[RPBE] antiperovskite Ca₃AuN, compare: mixture: volume V from the Hammer–Hansen–Nørskov functional (RPBE) = 23.56 A^3/atom, ΔE_f (RPBE) = -0.675 eV atom⁻¹; vs measured: volume 22.42 Å³/atom (diffraction)